Computed values

Task: estimate the r²SCAN+rVV10 result for Sr4SnSe5 [I4] (at 300 K).
Answer: cubic force at classical thermal amplitudes (% of harmonic) 20, percent 4-phonon contribution to τ⁻¹ of heat-carrying phonons 17 and Wigner coherence term as a percentage of total κ_L 11

Q: What does r²SCAN with HSE06 band edges give for a H interstitial defect (H_i) in BaLa2Sc2O7 [P4_2/mnm] (in the growth that favours it most)?
A: The E_f(q = +1, E_F = E_VBM) is -1.82 eV and the E_f(q = -1, E_F = E_VBM) is 4.45 eV.

Q: What does r²SCAN+rVV10 and r²SCAN give for Sr2B2S5 [P1]?
A: The Fröhlich α (holes) is 2.93, the polaron binding energy for holes is 87 meV, the hole effective mass including the polaron correction is 2.1 m_0 and the average longitudinal optical (LO) phonon energy is 29 meV.

Task: estimate the r2SCAN meta-GGA result for SrCaSi2 [Pmc21].
Answer: electric field gradient (EFG) V_zz at strontium nuclei 3.61 ×10²¹ V/m², Sr-site field-gradient asymmetry parameter 0.19, Sr NQCC (absolute value) 26.6 MHz, highest-frequency Sr NQR line 4.42 MHz, electric field gradient (EFG) V_zz at calcium nuclei 2.02 ×10²¹ V/m² and Ca-site field-gradient asymmetry parameter 0.19

Task: estimate the DFT (PBEsol) result for ordered Ta5Mo0.5W0.5 [C2/m].
Answer: density of states within about 0.4 eV of the Fermi energy 1.113 states/eV per atom, shear modulus (VRH average) 70.48 GPa, Young's modulus E in the Hill approximation 191.0 GPa, Γ-point frequency of the computational cell's topmost phonon branch 200.8 cm-1, energy of mixing ΔE_mix (reference states: Ta5Mo and Ta5W, both in space group P2/m) -0.146 meV atom⁻¹ and ν_VRH 0.355

Q: What does r2SCAN meta-GGA give for V2Pt9Zn [P4/mmm]?
A: The DOS at the Fermi level is 0.71 per eV per atom.

Task: estimate the HSE06 hybrid DFT result for K14In4O13 [P2_1/c].
Answer: computed band gap E_g 3.3 eV

Q: What does r2SCAN meta-GGA give for Ca3Ni4As4 [Immm]?
A: The ħω_p is 3.45 eV, the v_F,rms is 3.89 ×10⁵ m/s, the λ × ρ_0 is 16.8 ×10⁻¹⁶ Ω m², the lowest free-carrier plasma energy is 3.14 eV, the maximum plasma energy ħω_p is 4.01 eV and the ρ_0λ along the best axis is 12.8 ×10⁻¹⁶ Ω m².

Task: estimate the r²SCAN+rVV10 result for Cm2SeCl4 [C2/c].
Answer: average Bader volume of Cm 19.0 Å³, average Bader volume of Se 28.7 Å³ and average Bader volume of Cl 27.3 Å³

Task: estimate the r2SCAN meta-GGA result for Ba2SrRuO6 [I4/m] (at 300 K).
Answer: cubic force at classical thermal amplitudes (% of harmonic) 16, percent 4-phonon contribution to τ⁻¹ of heat-carrying phonons 27 and Wigner coherence term as a percentage of total κ_L 32

Q: What does r2SCAN meta-GGA give for La2Zn6Si3 [P-62m]?
A: The shear modulus is 62.3 GPa, the Young's modulus (Y) is 151 GPa, the Poisson coefficient is 0.21, the ρ is 6.14 g/cm³, the bulk modulus (K) is 86.5 GPa and the universal anisotropy is 0.02.

Q: What does vdW-DF give for InGeTe2 [R-3m]?
A: The E_form is -0.2 eV atom⁻¹.

Task: estimate the r²SCAN+rVV10 with HSE06 band edges result for a N-for-Se substitution (N_Se) in bulk Janus 3R-MoSeS (in the growth that favours it most).
Answer: formation energy with the Fermi level at midgap 0.87 eV

Task: estimate the optB88-vdW result for ordered Sc0.2Al0.8N [I-4m2].
Answer: computed band gap E_g 2.7 eV
Measurements on Sc0.2Al0.8N (alloy, P63mc) find a band gap of 5.0 eV (film, absorption edge from spectroscopic ellipsometry).

Task: estimate the r2SCAN meta-GGA result for a Ba(ClO4)2·3H2O(10-12) slab [P6_3/m] (top layer O (out of OH2), then OH (out of ClO3H), ClO2 (out of ClO3H), O, 2 O, 2 H (out of OH2) and Cl, from the bulk band edges).
Answer: VBM depth below vacuum 8.5 eV

Q: What does r2SCAN meta-GGA give for CaAl3Ge [I4mm]?
A: The Ca 3d projected DOS at the Fermi level (states/eV per Ca atom) is 0.54, the Al 3p projected DOS at the Fermi level (states/eV per Al atom) is 0.29, the Ge 4s projected DOS at the Fermi level (states/eV per Ge atom) is 0.20 and the Ge 4p projected DOS at the Fermi level (states/eV per Ge atom) is 0.30.

Task: estimate the r²SCAN+rVV10 result for the (100) surface of SrGeS3 [C2/m] (ending in Sr over 2 S, from the bulk band edges).
Answer: VBM depth below vacuum 6.5 eV

Task: estimate the r2SCAN meta-GGA result for SrRh6P4 [P-6m2].
Answer: E_form -0.9 eV atom⁻¹

Task: estimate the r2SCAN meta-GGA result for Nb6InC4 [Cmcm].
Answer: intraband plasma energy at the r2SCAN level 3.00 eV, line resistivity at 8 nm linewidth and 300 K (square cross-section, r2SCAN) 60.8 μΩ cm, phonon contribution to the resistivity at 77 K (Ziman formula, r2SCAN meta-GGA) 6.19 μΩ cm, Drude momentum relaxation time at T = 300 K calculated with r²SCAN 10.1 fs, temperature coefficient of resistivity (TCR) due to electron-phonon scattering at 300 K 0.413 % per K and r2SCAN electrical resistivity anisotropy ratio (max/min) 1.72

Task: estimate the HSE06 hybrid DFT result for Ag3Zn2F7 [I4/mmm] (at 16 GPa).
Answer: energy at which optical absorption first reaches 10 per micrometre 6.125 eV, R at 589 nm 5.793 %, refractive index at 589 nm 1.634, optical constant k at λ = 589 nm 0.000, refractive index at 193 nm 1.867 and optical constant k at λ = 193 nm 0.245

Task: estimate the r2SCAN meta-GGA result for La11Ni4Ge6 [C2/m] (remark: metallic, and in good metals electrons carry most of the heat).
Answer: Pugh's ratio B/G 2.23, speed of longitudinal sound waves 3.78 km/s, transverse acoustic velocity 2.00 km/s, mean sound speed 2.24 km/s, Debye temperature (Θ_D) 224 K and κ_min 0.49 W/m-K

Task: estimate the HSE06 hybrid DFT result for LaGaO2S [P4mm].
Answer: computed band gap E_g 2.5 eV

Q: What does r²SCAN+rVV10 give for RbDy2CuSe4 [Cmcm] (at 300 K)?
A: The heat-carrier mean free path (median) is 32 nm, the v_median of heat-carrying phonons is 1.8 km/s and the median heat-carrier lifetime is 16 ps.

Task: estimate the r2SCAN meta-GGA result for anti-Ruddlesden–Popper Ca4As2O [I4/mmm].
Answer: electric field gradient (EFG) V_zz at arsenic nuclei -4.23 ×10²¹ V/m², As-site field-gradient asymmetry parameter 0.00, As NQCC (absolute value) 31.8 MHz, highest-frequency As NQR line 15.9 MHz, electric field gradient (EFG) V_zz at oxygen nuclei 3.82 ×10²¹ V/m² and O-site field-gradient asymmetry parameter 0.00

Q: What does r2SCAN meta-GGA give for ScTaRu2 [P4/mmm]?
A: The small-sphere absorption in water over the 400–700 nm range is 9.0 μm²/μm³ and the small-sphere absorption in water over the 700–1350 nm range is 4.3 μm²/μm³.

Q: What does r²SCAN with HSE06 band edges give for an Al-for-Zn substitution (Al_Zn) in AgZn2GaSe4 [I-42m] (in the growth that favours it most)?
A: The E_f(q = +1, E_F = E_VBM) is -0.72 eV and the E_f(q = 0, E_F = E_VBM) is 1.09 eV.

Task: estimate the HSE06 + spin-orbit coupling result for electrons as charge carriers in trirutile-type Al2TeO6.
Answer: thermoelectric power (TEP) at 600 K with doping of 1e+18 per cubic centimetre -481 μV K⁻¹, thermoelectric power (TEP) at 600 K with doping of 1e+19 per cubic centimetre -286 μV K⁻¹ and thermoelectric power (TEP) at 600 K with doping of 1e+20 per cubic centimetre -116 μV K⁻¹

Q: What does r2SCAN meta-GGA give for RbCaH2F [P4/mmm] (+1.6% uniaxial strain along [100], other dimensions held)?
A: The lowest optical phonon frequency at Γ (imaginary shown as negative) is 65.32 cm-1, the average high-frequency dielectric constant is 2.631 and the orientationally averaged refractive index in the long-wavelength limit is 1.622.

Task: estimate the r²SCAN+U+rVV10 result for NaMnI4 [C2/m].
Answer: net magnetic moment μ 0.7 μB/atom

Q: What does WC give for SrLaAu2P2 [P-3m1] (-3.6% uniaxial strain along [11-20])?
A: The density of states within about 0.2 eV of the Fermi energy is 0.339 states/eV per atom, the elastic strain energy is 13.07 meV atom⁻¹ and the axial stress under uniaxial loading (tensile positive) is -5.170 GPa.

Task: estimate the r²SCAN + spin-orbit coupling result for valence-band holes in InRhO3 perovskite (remark: The undoped crystal's own electrons and holes change the coefficient by 10 μV/K or more up to 10¹⁹ per cm³ at 900 K, and the second set's often at heavier doping and lower temperature too. Those values, of which some even have their sign reversed, hang on the gap, and on giving electrons and holes the same relaxation time. r2SCAN usually makes a gap too narrow. HSE06 gives these bands a gap of 2.17 eV).
Answer: thermoelectric power (TEP) at 300 K with doping of 1e+18 per cubic centimetre 668 μV K⁻¹, thermoelectric power (TEP) at 300 K with doping of 1e+19 per cubic centimetre 471 μV K⁻¹, thermoelectric power (TEP) at 300 K with doping of 1e+20 per cubic centimetre 288 μV K⁻¹ and thermoelectric power (TEP) at 300 K with doping of 1e+21 per cubic centimetre 143 μV K⁻¹

Q: What does r2SCAN meta-GGA give for Ga3O3(PO4) [R3m]?
A: The mean Bader charge on gallium atoms is 2.04 e, the mean Bader charge on phosphorus atoms is 3.92 e and the mean Bader charge on oxygen atoms is -1.43 e.